DFT results

Measurements on In2S3 (I41/amd) find a bulk modulus of 63 GPa (powder, high-pressure X-ray diffraction).
Q: What does r2SCAN+rVV10 give for indium(III) sulfide (In2S3) in I4_1md, No. 109?
A: The bulk modulus is 22 GPa.